First-principles data

Zr$_{5}$PdSb$_{3}$ (zirconium palladium antimonide) (P6$_{3}$/mcm); DFT-r2SCAN; density: 8.08 g/cm³; energy above competing phases: -40 meV/atom; cohesive energy: 5.30 eV/atom; states at Fermi level: 0.60 per eV per atom
CoS$_{2}$O$_{7}$ (C2); r2SCAN+U; volume: 12 Å³/atom
gamma-TiCu, at 6 GPa; EAM (force field); volume: 14 Å³/atom; vs experimental value: TiCu (P4/nmm) at ambient pressure: volume 14.22 Å³/atom (diffraction)
Sr$_{2}$SbI (R-3m); DFT-r2SCAN; electronic permittivity: 5.75
NaBi$_{3}$Te$_{2}$ (sodium bismuth telluride) (P-3m1); DFT-r2SCAN; calculated least direct gap: 0.84 eV
CsCl-type ruthenium monoaluminide; DFT-PBE (remark: doubtful); mean Fermi velocity: 5.509 10⁵ m/s
SnCoVO$_{4}$ (tin cobalt vanadium oxide) (Imma); PBE+U; volume: 13 Å³/atom
Ti-W-Re compound TiW$_{2}$Re (Fm-3m); DFT-PBE; volume: 16 Å³/atom